DFT results

At the DFT (PBEsol) level, FePt2Mn in Pmmm (remark: not the ground state) shows a volume per atom of 14 Å^3/atom. At the r²SCAN+U level, Tl2NiPtO6 in C2/m shows an occupation n_6s per Tl atom of 0.9, a mean energy of the filled thallium 6s states measured from the Fermi level of -5.77 eV, an occupation n_6p per Tl atom of 0.7, a mean energy of the filled thallium 6p states measured from the Fermi level of -4.04 eV, an occupation n_3d per Ni atom of 8.2 and a mean energy of the filled nickel 3d states measured from the Fermi level of -3.45 eV. At the r²SCAN+rVV10 with HSE06 band edges level, cubic SrS(100) on top of rhombohedral CuGaO2(01-12) shows a valence band discontinuity ΔE_v (positive if higher in SrS) of -0.105 eV and a conduction band discontinuity ΔE_c (positive if higher in SrS) of 0.871 eV. According to RPBE, the (20-23) surface of Li7Cd2 in P-3m1 (remark: on (20−23), with the saddle 1.48 eV below the gas) has a DFT-RPBE CO2 dissociation barrier starting from the gas-phase molecule of 0.00 eV. At the r²SCAN+rVV10 level, La3AgGeTe7 in P63 shows a per-axis rms displacement of Ag atoms from equilibrium at 0 K of 0.051 angstrom, a per-axis rms displacement of La atoms from equilibrium at 0 K of 0.039 angstrom, a per-axis rms displacement of Ge atoms from equilibrium at 0 K of 0.043 angstrom and a per-axis rms displacement of Te atoms from equilibrium at 0 K of 0.040 angstrom. At the r²SCAN+SOC level, holes in C8H4O4Sn in C2 (remark: The holes are so heavy that they may hop rather than move in bands, which the calculation assumes) shows a S at carrier concentration 1e+18 cm⁻³ and T = 300 K of 724 μV/K, a S at carrier concentration 1e+19 cm⁻³ and T = 300 K of 526 μV/K, a S at carrier concentration 1e+20 cm⁻³ and T = 300 K of 326 μV/K and a S at carrier concentration 1e+21 cm⁻³ and T = 300 K of 120 μV/K. At the hybrid DFT (HSE06) level, the complex formed by a substitutional Na impurity at the Sn site and a substitutional Na impurity at the Sn site in α-SnO (remark: shallow levels aren't counted) shows an energetically favoured charge state throughout the gap of -2 e. According to hybrid DFT (HSE06), Pb2GdAl3O8 in Pn-3m has an electronic contribution to the dielectric constant of 3.50, a n of 1.87, a Δn of 0.000, an optical reflectivity at photon energies below E_g of 0.092 and an electronic polarizability α_e of 23.1 Å³ per formula unit. At the hybrid DFT (HSE06) level, breyite (CaSiO3) shows a calculated direct gap E_g^dir of 6.60 eV. According to DFT (PBEsol), PdSiS in Pca21 has a calculated smallest valence-to-conduction band gap at the same k-point of 0.967 eV. At the DFT (r2SCAN) level, ZrPt6Ga in P4/mmm shows a 4d-projected local density of states at the Fermi level per eV per zirconium atom of 0.18, a 5d-projected local density of states at the Fermi level per eV per platinum atom of 0.55, a 4s-projected local density of states at the Fermi level per eV per gallium atom of 0.040 and a 4p-projected local density of states at the Fermi level per eV per gallium atom of 0.14. At the r²SCAN+rVV10 level, Si-Al-O-N glass (cation ratio Si:Al = 58:42, N/(N+O) = 0.28) (remark: a learned potential made the glass) shows a vibrational specific heat (harmonic, T = 100 K) of 0.219 J/g·K, a vibrational specific heat (harmonic, T = 150 K) of 0.380 J/g·K, a vibrational specific heat (harmonic, T = 200 K) of 0.522 J/g·K, a vibrational specific heat (harmonic, T = 250 K) of 0.642 J/g·K, a vibrational specific heat (harmonic, T = 300 K) of 0.742 J/g·K and a vibrational specific heat (harmonic, T = 400 K) of 0.889 J/g·K. Experimentally, NaUO3 (Pnma) has an ordered moment of 0.2 μB (for U, low-temperature neutron powder diffraction). According to DFT (r2SCAN), perovskite NaUO3 has a highest magnetic moment on any atom of 0.91 μB, a saturation magnetization of 0.00 T and a FM stabilisation energy against the most favourable competing order of -10 meV per magnetic atom. At the r²SCAN+rVV10 with HSE06 band edges level, a substitutional Li impurity at the Zn site in chalcopyrite-type ZnSnSb2 shows a (−/0) CTL above the VBM of 0.02 eV and a (−/0) CTL below the CBM of 0.56 eV. According to r²SCAN+rVV10, a substitutional Mo impurity at the Sn site in cubic BaSnO3 in Pm-3m (1 out of 7) has a total spin magnetic moment of the cell of 1.926 μB. At the DFT (r2SCAN) level, wurtzite BSb shows a volume per atom of 18 Å^3/atom. According to r²SCAN+rVV10, CsGaSnTe3 in Cmcm has a volume per atom of 37 Å^3/atom. At the DFT (r2SCAN) level, ScAu2In in Fm-3m shows a formation energy of -0.7 eV atom⁻¹. As measured, CrGeTe3 (R-3) has a net moment of 0.6 μB/atom (roughly, at 2 K, by SQUID magnetometry, on a single crystal). According to r²SCAN+rVV10, CrGeTe3 in R-3 has a saturation magnetization of 0.25 T. According to r²SCAN+SOC, electrons in Ti3Ni4Bi2Sb2 in I-42m (remark: The undoped crystal's own electrons and holes change the coefficient by 10 μV/K or more up to 10¹⁹ per cm³ at 600 K and up to 10²⁰ at 900 K, and the second set's often at heavier doping and lower temperature too. Those values hang on the gap, and on giving electrons and holes the same relaxation time. HSE06 gives these bands a gap of 0.63 eV) has a maximum S²σ/τ at 300 K of 13 ×10¹⁰ W/(m K² s), a maximum S²σ/τ at 600 K of 39 ×10¹⁰ W/(m K² s) and a maximum S²σ/τ at 900 K of 57 ×10¹⁰ W/(m K² s). According to optPBE-vdW, Al2Tl2TeSe3 in P3m1 has a lowest ω_opt(Γ) (< 0 if imaginary) of 29.55 1/cm. According to DFT (r2SCAN), Ge(SeO3)2 in P21/c has a per-axis rms displacement of Ge atoms from equilibrium at 0 K of 0.036 angstrom, a per-axis rms displacement of Se atoms from equilibrium at 0 K of 0.038 angstrom and a per-axis rms displacement of O atoms from equilibrium at 0 K of 0.058 angstrom. At the r²SCAN+U+rVV10 level, CoO2 in C2/m shows a hole DOS effective mass of 4.1 m0, a VB effective density of states at 300 K of 2.1e+20 cm⁻³ and a valence-band separation E_v1 − E_v2 within the VBM spin channel of 0.14 eV. At the r²SCAN+rVV10 level, Cu5SeS2 in I4/mmm shows an interband part of Im ε(ω) at a photon energy of 0.5 eV of 19, an interband part of Im ε(ω) at a photon energy of 0.75 eV of 4.7, an interband part of Im ε(ω) at a photon energy of 1 eV of 1.7, an interband part of Im ε(ω) at a photon energy of 1.25 eV of 1.1, an interband part of Im ε(ω) at a photon energy of 1.5 eV of 1.3 and an interband part of Im ε(ω) at a photon energy of 2 eV of 6.1.